Computed values

Ba2ThO4 in Pbam by HSE06 hybrid DFT => calculated lowest direct bandgap 4.69 eV
V2O5 in P-4m2 by r2SCAN meta-GGA => calculated energy band gap 1.30 eV [measured: V2O5 (orthorhombic, Pmmn): band gap 2.24 eV (semiconducting state, below transition temperature)]
Na3LiSi2O6 in P21 by r²SCAN+rVV10 => density 2.65 g/cm3, decomposition energy (negative if stable) 15 meV per atom, cohesive energy Ec 5.26 eV atom⁻¹
Na3CoH6 in Fm-3m, start: HSE06 by G₀W₀@HSE06 => smallest direct quasiparticle gap from G0W0 on top of HSE06 4.74 eV, difference between the lowest direct and fundamental band gaps (E_dir − Eg) from G₀W₀ on top of HSE06 0.01 eV
rock-salt LaTe in Fm-3m, -3% biaxial strain in the (111) plane by DFT (PBEsol) (remark: without LO-TO splitting) => top zone-centre optical mode 164 cm⁻¹
MgIrAl2 in Fm-3m, neutral Ir antisite on the Al site, 32-atom host supercell by DFT (PBE) => average displacement of first-nearest-neighbor atoms away from the defect site 0.009 Å, largest host-atom relaxation distance 0.366 Å
Hf2NbO6Br in P1 by r²SCAN+rVV10 => density 6.80 g/cm3, decomposition energy (negative if stable) 88 meV per atom, cohesive energy Ec 7.05 eV atom⁻¹
CaLa2As2I2 in R-3m by DFT (PBE) => cell volume per atom 36.9 Å³/atom
fcc Cd by LAK => calculated energy band gap 0.00 eV [measured: Cd (phase not stated): band gap 0 eV (metallic, no gap)]
Hf2N2Se in Immm by r²SCAN+rVV10 => minimum optical vibrational frequency 52 cm⁻¹, highest phonon frequency at Γ with the non-analytical term correction 724 cm⁻¹, total width of the hyperbolic bands 347 cm⁻¹
TaON in C2/m by HSE06 hybrid DFT => calculated energy band gap 3.41 eV [measured: band gap 2.03 eV (powder, optical)]
YTa3Ir2B4 in Pmmm by DFT (PBE) => ΔHf -0.72 eV atom⁻¹
CaPtGe2 in Cmcm by r²SCAN+rVV10 => density 8.12 g/cm3, decomposition energy (negative if stable) -26 meV per atom, cohesive energy Ec 4.91 eV atom⁻¹, density of states at the Fermi level 0.29 per eV per atom
ICl in P4/mnc, spin-restricted by r²SCAN+D4 => cell volume per atom 36.9 Å³/atom [measured: ICl (P21/c): volume 35.72 Å³/atom (diffraction)]
YScGaN3 in P3m1 by PET-OMat-S+D3(BJ) (machine-learned potential) => cell volume per atom 11.7 Å³/atom
KMg4Ge2Sb in P4/mmm by r2SCAN meta-GGA => net magnetization 0.00 μB/atom
2H-MoSe2 by HSE06 hybrid DFT => calculated energy band gap 1.48 eV [measured: band gap 1.06 eV (single crystal, indirect, photocurrent spectroscopy)]
γ-TiAl in P4/mmm by DFT (PBEsol) (remark: doubtful: the cell and its end members may not have kept one structure) => enthalpy of mixing ΔH_mix with respect to pure Fm-3m aluminum and Fm-3m titanium -439.7 meV per atom
ScNbO3F2 in Pc by HSE06 hybrid DFT => calculated lowest direct bandgap 4.77 eV
TaW6Ge in P4/mmm, no spin by r2SCAN meta-GGA => K0 274 GPa
CaGaAlAs2 in P63mc by r²SCAN+rVV10 => density 4.18 g/cm3, decomposition energy (negative if stable) 27 meV per atom, cohesive energy Ec 3.83 eV atom⁻¹
NiAs-type PtSn in P63/mmc by DFT (PBEsol) => average DOS within approximately ±0.2 eV of the Fermi level 0.366 states/eV per atom, average vF 9.683 10⁵ m/s, direction-averaged Drude plasma frequency 7.295 eV, bare in-plane plasma frequency ωp,ab 7.961 eV, ħω_p,c 5.737 eV, ρ0λ averaged over transport directions 10.07 10⁻¹⁶ Ω m²
KNa3Pb4O6 in R3 by r2SCAN meta-GGA => net magnetization 0.00 μB/atom
Sr2AgO2I in R-3m by r²SCAN with spin-orbit coupling => spin splitting at the top of the valence band with the r2SCAN meta-GGA 0.000 meV, r2SCAN-calculated Rashba SOC parameter α of the VB edge 0.00 eV Å, r2SCAN spin splitting at the conduction band minimum 0.000 meV, Rashba parameter at the conduction band minimum (r2SCAN) 0.00 eV Å, valley splitting at the valence band maximum (r2SCAN) 0.000 meV